compound & symmetry & system & functional & remark & result & experiment \\
\hline
ZnMnTeO$_{6}$ & P-31c & - & r²SCAN+U & - & volumetric mass density 5.92 g/cm3; ΔE vs. competing phases -12 meV atom⁻¹ & - \\
CsTlGeCl5Br & Imm2 & - & DFT (LDA) & - & lowest optical-branch frequency at the BZ center (negative for an imaginary mode) 21.81 cm^-1 & - \\
IrSe2 & Pnma & electrons & HSE06 with spin–orbit coupling & - & maximum power factor per unit relaxation time (PF/τ) at 300 K 3.7 ×10¹⁰ W/(m K² s); maximum power factor per unit relaxation time (PF/τ) at 600 K 2.4 ×10¹⁰ W/(m K² s); maximum power factor per unit relaxation time (PF/τ) at 900 K 0.68 ×10¹⁰ W/(m K² s) & - \\
KBrO$_{3}$ & R3m & - & DFT (r2SCAN) & - & calculated smallest direct gap 4.20 eV & - \\
Sc3Ir2PdSn3 & P-62m & - & DFT (r2SCAN) & - & intraband plasma frequency 2.26 eV; Fermi velocity v$_{F}$ (rms) 4.58 ×10⁵ m/s; interconnect figure of merit ρλ 49.1 ×10⁻¹⁶ Ω m²; smallest principal plasma frequency 1.46 eV; maximum plasma energy ħω_p 3.32 eV; ρ × λ (best axis) 26.8 ×10⁻¹⁶ Ω m² & - \\
V2GeSi3 & Amm2 & - & DFT (PBEsol) & - & formation energy per atom -0.43 eV atom⁻¹ & - \\
Cs$_{3}$KHg$_{2}$F$_{9}$ & P-3m1 & - & r²SCAN+rVV10 & - & transport spin polarisation P$_{t}$ (negative for minority spin) -100 %; RMS Fermi velocity v$_{F}$,rms 1.12 10⁵ m/s; lowest intraband plasma frequency over all polarization directions 0.34 eV; ρ$_{0λ}$ 198.1 10⁻¹⁶ Ω m²; resistivity × electron MFP, best axis 162.5 10⁻¹⁶ Ω m²; worst-axis ρλ product 352.1 10⁻¹⁶ Ω m² & - \\
monoclinic FeAsO$_{4}$ & - & - & r²SCAN+U & without LO-TO splitting & highest phonon wavenumber at q = 0 (without LO–TO splitting) 956 cm^-1 & - \\
Ag$_{2}$CuSbSe$_{4}$ & I-42m & - & r²SCAN+rVV10 & may be too low, without LO-TO splitting & max. phonon frequency 224 cm^-1 & - \\
LaPd$_{2}$In$_{2}$ & I4/mmm & - & DFT (r2SCAN) & - & optical absorption per unit volume of a small spherical particle in water between 400 and 700 nm 26 μm²/μm³; optical absorption per unit volume of a small spherical particle in water between 700 and 1350 nm 5.3 μm²/μm³ & - \\
LiLa4AgO8 & Cmmm & - & DFT (r2SCAN) & - & hull distance 0.0 meV atom⁻¹; energy of cohesion 6.00 eV atom⁻¹; volumetric mass density 6.43 g/cm3 & - \\
ordered CaMg$_{0.5}$Zn$_{1.5}$Ge$_{2}$ & P-4m2 & - & DFT (r2SCAN) & - & interband ε$_{2}$ at 0.5 eV 20; interband ε$_{2}$ at 0.75 eV 13; interband ε$_{2}$ at 1 eV 10; interband ε$_{2}$ at 1.25 eV 8.4; interband ε$_{2}$ at 1.5 eV 8.2; interband ε$_{2}$ at 2 eV 18 & - \\
Sr3YRhO6 & R-3c & - & r²SCAN with spin–orbit coupling & - & spin-orbit-induced spin splitting in the valence band 0.00 meV; k-linear spin-splitting coefficient of the valence band 0.00 eV Å; spin splitting Δ$_{CB}$ 0.00 meV; spin-splitting parameter α of the conduction band 0.00 eV Å & - \\
CdRbSbBr3Cl3 & No. 1 & - & OFR2 & - & formation energy per atom -1.24 eV atom⁻¹ & - \\
Ra$_{2}$AtBrF$_{2}$ & P4mm & - & r²SCAN+rVV10 & - & hull distance 17 meV atom⁻¹; volumetric mass density 7.16 g/cm3; DFT+SOC formation energy -3.158 eV atom⁻¹ & - \\
LiIO$_{3}$(010) slab & Pna2$_{1}$ & O termination above O, from the bulk band edges & DFT (r2SCAN) & - & VBM depth below vacuum 7.68 eV & - \\
CrRhS3 & R-3 & - & r²SCAN+rVV10 & - & total magnetic moment per atom 0.00 μ_B/atom & - \\
B19 TiAu & Pmma & - & DFT (r2SCAN) & - & average net Bader charge per Ti atom 1.32 e; average net Bader charge per Au atom -1.32 e & - \\
MgSnF4 & P-1 & - & DFT (r2SCAN) & - & B/G 1.15; longitudinal elastic wave velocity (v$_{l}$) 4.24 km s⁻¹; S-wave velocity V$_{S}$ 2.69 km s⁻¹; mean sound velocity v$_{m}$ 2.96 km s⁻¹; characteristic Debye temperature Θ 371 K; minimum lattice thermal conductivity 0.95 W/m-K & - \\
YAg2Sn2 & P4/nmm & - & DFT (r2SCAN) & - & average Bader volume of Y 18.9 Å3; average Bader volume of Ag 23.0 Å3; average Bader volume of Sn 26.6 Å3 & - \\
BaLa2S4 & Pnma & at 300 K & r²SCAN+rVV10 & - & phononic part of the thermal conductivity 2.0 W/m-K; k$_{L}$ (no isotope scattering) 2.0 W/m-K; lattice contribution to the thermal conductivity with 100 nm grains 1.5 W/m-K; lattice thermal diffusivity (D$_{lat}$) 1.4 mm²/s; C$_{V}$/V 1.41 MJ/(m³ K); heat-capacity-weighted phonon–phonon linewidth in per cent of frequency 2.0 & - \\
Pr$_{2}$CoPtO$_{6}$ & P2$_{1}$/c & - & r²SCAN+U & - & hole effective mass at 16° from the normal to the ab plane 1.4 m_e; b-axis hole effective mass 2.7 m_e; m$_{h}$* (16° from a) 3.1 m_e & - \\
P-6m2 MoP(10-10) on P42/mnm MgSb2O6(100) & - & - & r²SCAN+rVV10 & - & shortest film–substrate distance 1.57 Å; interfacial dipole shift -0.82 eV & - \\
CuInW$_{2}$O$_{8}$ & C2/c & - & HSEsol & - & formation energy per atom -1.87 eV atom⁻¹ & - \\
ScTi3Fe8 & R3m & - & r²SCAN with spin–orbit coupling & - & local orbital moment on Sc for spin quantisation along the c axis -0.002 μB; μ$_{orb}$ of Sc (spins ∥ a) -0.002 μB & - \\
Y2Ir12P7 & P-3 & - & DFT (r2SCAN) & - & interband ε$_{2}$ at 0.5 eV 48; interband ε$_{2}$ at 0.75 eV 28; interband ε$_{2}$ at 1 eV 22; interband ε$_{2}$ at 1.25 eV 16; interband ε$_{2}$ at 1.5 eV 15; interband ε$_{2}$ at 2 eV 15 & - \\
CuBSeS & Cc & holes & HSE06 with spin–orbit coupling & - & maximum S²σ/τ at 300 K for abs(S) ≥ 100 μV/K 4.7 ×10¹⁰ W/(m K² s); maximum S²σ/τ at 600 K for abs(S) ≥ 100 μV/K 21 ×10¹⁰ W/(m K² s) & - \\
Cs$_{2}$PtTe$_{2}$ & Immm & - & r²SCAN+rVV10 & - & conduction-band effective mass 0.70 m_e & - \\
PtP$_{2}$O$_{6}$F$_{2}$(01-13) slab & P-3 & F termination above half a plane of O, P, O, O, F, Pt and O, from the bulk band edges & r²SCAN+rVV10 & - & surface electron affinity χ 5.01 eV & - \\
YbPb & P4/mmm & - & DFT (r2SCAN) & - & volume per atom 28.3 A^3/atom & volume = 28.72 Å³/atom (diffraction) \\
InGa2Sn & P4/mmm & - & DFT (r2SCAN) & - & stiffness coefficient c$_{11}$ 60.2 GPa; stiffness coefficient c$_{12}$ 54.7 GPa; stiffness coefficient c$_{13}$ 40.8 GPa; stiffness coefficient c$_{33}$ 64.5 GPa; stiffness coefficient c$_{44}$ 12.7 GPa; stiffness coefficient c$_{66}$ 3.7 GPa & - \\
CuCd$_{2}$GaTe$_{4}$ & I-42m & electrons as charge carriers & r²SCAN with spin–orbit coupling & The undoped crystal's own electrons and holes change the coefficient by 10 μV/K or more up to 10¹⁸ per cm³ at 900 K, and the second set's often at heavier doping and lower temperature too. Those values hang on the gap, and on giving electrons and holes the same relaxation time. r2SCAN usually makes a gap too narrow. HSE06 gives these bands a gap of 1.09 eV & maximum power factor per unit relaxation time (PF/τ) at 300 K 3.7 ×10¹⁰ W/(m K² s); maximum power factor per unit relaxation time (PF/τ) at 600 K 13 ×10¹⁰ W/(m K² s); maximum power factor per unit relaxation time (PF/τ) at 900 K 25 ×10¹⁰ W/(m K² s) & - \\